Simulation summary

## Mn4ZnO5 [I-4], start: r²SCAN
G₀W₀@r2SCAN results
band gap by G0W0 from r2SCAN: 1.38 eV
least direct gap within one spin by G0W0 from r2SCAN: 1.44 eV
splitting of the conduction edge between the spins by G0W0 from r2SCAN: 0.00 eV
splitting of the valence edge between the spins by G0W0 from r2SCAN: 0.00 eV

## NbCrO4 [Cmmm], start: r²SCAN
G₀W₀@r2SCAN results
band gap by G0W0 from r2SCAN: 1.44 eV
least direct gap within one spin by G0W0 from r2SCAN: 1.46 eV
splitting of the conduction edge between the spins by G0W0 from r2SCAN: 0.00 eV
splitting of the valence edge between the spins by G0W0 from r2SCAN: 0.00 eV
expt.: NbCrO4 (alloy, P42/mnm): band gap 2.39 eV (UV-vis diffuse reflectance)